Computed values

[SevenNet-0 (machine-learned potential)] Sn2Pb3S3Se2 [R3m], under an applied pressure of 0.5 GPa: lowest zone-center optical phonon frequency (negative if imaginary) = -35.56 cm-1
[r2SCAN+U+rVV10] Fe2IrCl8 [Cm]: Néel transition temperature = 7.5 K, mean-field transition temperature TMF = 16 K, TCW = -9.5 K
[DFT (r2SCAN)] Ge2SiO6 [C2/c]: germanium electric field gradient (Vzz) = 3.07 ×10²¹ V/m², asymmetry parameter of the electric field gradient at Ge = 0.10, magnitude of the Ge quadrupole coupling constant = 14.6 MHz, frequency of the uppermost Ge NQR line = 2.43 MHz, silicon electric field gradient (Vzz) = 1.25 ×10²¹ V/m², asymmetry parameter of the electric field gradient at Si = 0.54
[DFT (r2SCAN)] PuCe3Ca4N8 [R-3m]: magnetic moment per atom = 0.25 μ_B/atom
[DFT (r2SCAN)] Ag5Mg3 [Cmmm]: interband contribution to ε2 at 0.5 eV = 55, interband contribution to ε2 at 0.75 eV = 15, interband contribution to ε2 at 1 eV = 5.9, interband contribution to ε2 at 1.25 eV = 3.5, interband contribution to ε2 at 1.5 eV = 3.0, interband contribution to ε2 at 2 eV = 5.5
[DFT (r2SCAN)] PbFCl-type NdSeF: √⟨u²⟩ per Cartesian component for Nd at 298 K = 0.074 angstrom, √⟨u²⟩ per Cartesian component for Se at 298 K = 0.079 angstrom, √⟨u²⟩ per Cartesian component for F at 298 K = 0.095 angstrom
[vdW-DF] perovskite yttrium chromite, +1.6% strain applied along the [100] axis (remark: not the ground state; doubtful: the result may have an error that comes from the set-up or the analysis): conduction-band effective mass = 2.20 m_e
[DFT (r2SCAN)] Ti6RhCu [I4/mmm]: rigidity modulus = 59.3 GPa, Young's modulus E = 156 GPa, ν = 0.31, density = 6.00 g/cc, bulk modulus of elasticity = 138 GPa, universal elastic anisotropy index = 1.1
[PBEsol+DMFT at 600 K with a fixed double counting] Al4Mn3WSi4 [P4/mmm]: smaller of the magnetic-ion shares of the valence and conduction band edge states in DMFT, taken as 0 when no gap exists or a wide band sets it = 0.00 %
[DFT (r2SCAN)] La3Cr2N6 [I4/mmm]: bulk modulus of elasticity = 165 GPa
[r2SCAN+rVV10] SnCaBaSb2 [Cmc21]: K0 = 32 GPa
[DFT (r2SCAN)] Ti2MnPt2CuAl2 [P-4m2]: rigidity modulus = 49.4 GPa, Young's modulus E = 134 GPa, ν = 0.36, density = 9.44 g/cc, bulk modulus of elasticity = 160 GPa, universal elastic anisotropy index = 3.2
[DFT (r2SCAN)] Ag6CaSr2 [P6/mmm]: reflectivity at 450 nm = 66 %, reflectivity at 550 nm = 66 %, reflectivity at 633 nm = 66 %, reflectivity at 650 nm = 65 %
[r2SCAN+rVV10] bismuth triiodide [P-31m]: I c-axis RMS displacement at 298 K = 0.181 angstrom
[DFT (r2SCAN)] NiCo5Nb2 [Cmmm]: N(E) within ~0.4 eV of EF = 0.899 states/eV per atom, near-EF spin polarization = -61.42 %, highest Gamma-point phonon wavenumber of the calculated cell = 260.7 cm-1, largest local spin magnetic moment μ_spin = 1.401 μ_B, mixing energy relative to NbCo3 and NbNi3 in the I4/mmm structure = 25.20 meV per atom
[r2SCAN+U] PbMnNpO5 [P-1]: μ_Mn = 3.98 μ_B
[DFT (r2SCAN)] AlHf [P4/mmm]: calculated band gap = 0.00 eV
[DFT (r2SCAN)] MgPt3In2 [P2/m]: Re(ε) at 633 nm = -8.6, dielectric loss factor ε″ at 633 nm wavelength = 12
[rVV10] AuPSeS [P1]: highest Gamma-point phonon wavenumber of the calculated cell = 517.9 cm-1, mixing energy relative to AuPS2 and AuPSe2 in the Pm structure = 1.396 meV per atom
[DFT (r2SCAN)] Sr5Ag2Ga [I4/mcm]: bulk resistivity times mean free path along the axis where the product is largest = 36.6 ×10⁻¹⁶ Ω m², degree of spin polarization of the current = 14 %
[r2SCAN with spin–orbit coupling] SiP2Se6 [R3] (remark: The undoped crystal's own electrons and holes change the coefficient by 10 μV/K or more up to 10¹⁸ per cm³ at 900 K, and the second set's often at heavier doping and lower temperature too. Those values hang on the gap, and on giving electrons and holes the same relaxation time. r2SCAN usually makes a gap too narrow. HSE06 gives these bands a gap of 1.72 eV): intrinsic Seebeck coefficient at 900 K with DOS scattering = -664 μV/K
[hybrid DFT (HSE06)] AgBa3O [C2/m]: calculated band gap = 0.00 eV
[DFT (PBEsol)] MoV2CrN4 [P-3m1]: N(E) within ~0.2 eV of EF = 0.379 states/eV per atom
[hybrid DFT (HSE06)] tristrontium magnesium disilicate [C2/c]: calculated band gap = 6.58 eV [experiment: Sr3MgSi2O8 (monoclinic P21/a, P21/c): band gap 5.96 eV (powder, diffuse reflectance spectroscopy)]